Computed values

compound & space group & case & theory & remark & result & experiment \\
\hline
CaBi2S2F4 & No. 139 & - & r2SCAN shifted to the HSE06 gap + SOC & - & theoretical onset above band gap 0.03 eV; onset of direct absorption at 10 per μm 2.19 eV; direct absorption at 589 nm 0.00 per μm; efficiency of an ideal solar cell 0.5 μm thick by direct absorption 20.2 % & - \\
Rb4OBrI & No. 107 & - & DFT-PBEsol & doubtful & mean electronic relative permittivity 2.952; long-wavelength refractive index (mean over directions) 1.718 & - \\
Hf3Co6Si2 & Im-3m & - & DFT-r2SCAN & - & sizes of spin moments (with spin-orbit coupling, Hf) 0.15 μB; sizes of spin moments (with spin-orbit coupling, Co) 0.98 μB; net spin moment (with spin-orbit coupling) 4.53 μB per formula unit & - \\
ZrTe2(0001) deposited on RbAlF4(100), lattice match 2 & - & - & r2SCAN+rVV10 with HSE06 band edges & this method failed a lab check: a barrier's change between two metals on one substrate & electron barrier 4.95 eV; hole barrier 4.71 eV & - \\
A15 W(110) deposited on KTaO3(110) & - & - & r2SCAN+rVV10 with HSE06 band edges & this method failed a lab check: a barrier's change between two metals on one substrate & electron barrier -0.213 eV; hole barrier 3.64 eV & - \\
In5As4Sb & No. 82 & - & GFN1-xTB (tight binding) & - & lowest optical phonon at the zone centre (negative if imaginary) 23.79 cm⁻¹ & - \\
L12 Fe3Ga & - & +0.75% uniaxial strain along [111] & LDA (VWN) & - & theoretical band gap 0.00 eV & - \\
C4H8Cl2GeO2 & C2/c & - & r2SCAN+rVV10 & - & hole mass (at 18° from [10−1]) 1.5 m_e; hole mass (at 11° from [101]) 1.8 m_e; hole mass (along b) 8.1 m_e & - \\
AgAlSe2 & No. 156 & -1% biaxial strain in the (0001) plane & B3PW91 & - & theoretical band gap 2.05 eV & unstrained AgAlSe2 (I-42d): band gap = 2.55 eV \\
SrCu2Al9(101) slab & No. 141 & - & DFT-r2SCAN & - & work function 3.74 eV & - \\
Zr4Ni2N & No. 227 & - & DFT-r2SCAN & - & theoretical band gap 0.00 eV & - \\
Ti2O2F3 & No. 9 & - & r2SCAN+U & - & log moment slope with log volume 0.16; hydrostatic bulk modulus 104 GPa & - \\
AuSn2Bi & No. 160 & - & r2SCAN+rVV10 & - & interband ε2 (0.5 eV) 107; interband ε2 (0.75 eV) 84; interband ε2 (1 eV) 53; interband ε2 (1.25 eV) 43; interband ε2 (1.5 eV) 28; interband ε2 (2 eV) 17 & - \\
BaCuSn2 & No. 166 & - & DFT-PBEsol & - & lowest optical phonon at the zone centre (negative if imaginary) 75.57 cm⁻¹; resistivity from phonons at 300 K (in the basal plane) 19.74 μΩ cm; resistivity from phonons at 300 K (along c) 33.13 μΩ cm; electron-phonon coupling constant λ 0.312; electrons' mean free path at 300 K 10.68 nm & - \\
Ca2IrAgC & No. 123 & - & DFT-r2SCAN & - & energy of formation -0.35 eV per atom & - \\
amorphous Si76La18Al6 oxynitride with 59% N & - & - & r2SCAN+rVV10 & a learned potential made the glass & Cahill-Pohl minimum thermal conductivity at 300 K 1.2 W/(m K); Cahill-Pohl minimum thermal conductivity at high temperature 1.5 W/(m K); longitudinal speed of sound 6.90 km/s; transverse speed of sound 3.75 km/s & - \\
Hf5Mn4In & No. 123 & - & DFT-r2SCAN & - & shear modulus 58.7 GPa; Young's modulus 151 GPa; Poisson ratio 0.29; density 11.4 g/cm³; hydrostatic bulk modulus 118 GPa; universal anisotropy index 0.34 & - \\
CmO2 & No. 225 & substitutional yttrium on the Cm site, 1 in 8 & DFT-PBEsol & - & substitution energy -0.36 eV & - \\
ZrAl3(001) deposited on CaZn2As2(10-11) & - & - & r2SCAN+rVV10 with HSE06 band edges & this method failed a lab check: a barrier's change between two metals on one substrate & electron barrier 0.66 eV; hole barrier 0.55 eV & - \\
PaOSeI & R3m & - & r2SCAN+rVV10 shifted to the HSE06 gap & - & theoretical onset above band gap 0.17 eV; onset of direct absorption at 10 per μm 1.95 eV; direct absorption at 589 nm 15 per μm; efficiency of an ideal solar cell 0.5 μm thick by direct absorption 24.9 % & - \\
CsAgCu2Cl4 & No. 23 & - & r2SCAN+rVV10 shifted to the HSE06 gap & - & refractive index at 589 nm (along a) 1.83; refractive index at 589 nm (along b) 1.80; refractive index at 589 nm (along c) 1.83 & - \\
FeBiTe & No. 14 & - & LAK & - & hole mass (harmonic mean over directions) 0.563 m_e & - \\
VPdAu & No. 15 & - & DFT-r2SCAN & - & elastic constant (C11) 285 GPa; elastic constant (C12) 115 GPa; elastic constant (C13) 76.4 GPa; elastic constant (C22) 263 GPa; elastic constant (C23) 112 GPa; elastic constant (C33) 283 GPa & - \\
Ba2LaTaO6 & No. 148 & -2% biaxial strain in the (0001) plane & r2SCAN+D3(BJ)-ATM & without LO-TO splitting & top optical phonon 813 cm⁻¹ & - \\
Cd2SeS(112) slab & No. 115 & - & DFT-r2SCAN & - & surface energy 0.40 J/m² & - \\
Nb2V3Fe & No. 166 & - & SevenNet-l3i5 (machine-learned potential) & - & bulk modulus 181 GPa & - \\
La4GeSbTe2 & No. 10 & - & r2SCAN+rVV10 & - & elastic constant (C46) 20.5 GPa & - \\
C12H16Cl2N4Ni & P21/c & - & DFT-HSE06 & - & theoretical band gap 4.32 eV & - \\
Rb2LiPO4 & No. 36 & at 300 K & DFT-r2SCAN & - & lattice thermal conductivity within one 100 nm grain (a) 1.6 W/(m K); lattice thermal conductivity within one 100 nm grain (b) 0.77 W/(m K); lattice thermal conductivity within one 100 nm grain (c) 1.0 W/(m K) & - \\
BaCaTe2 & No. 166 & hole carriers & r2SCAN + SOC & - & Seebeck coefficient at 900 K (doping 1e+18 per cm³) 614 μV/K; Seebeck coefficient at 900 K (doping 1e+19 per cm³) 417 μV/K; Seebeck coefficient at 900 K (doping 1e+20 per cm³) 229 μV/K; Seebeck coefficient at 900 K (doping 1e+21 per cm³) 87 μV/K & - \\
cubic Mn3B7O13Cl & - & - & r2SCAN+U & - & energy of formation -2.54 eV per atom & - \\
Zr2CN & No. 166 & - & DFT-r2SCAN & - & shear modulus 180 GPa; Young's modulus 435 GPa & - \\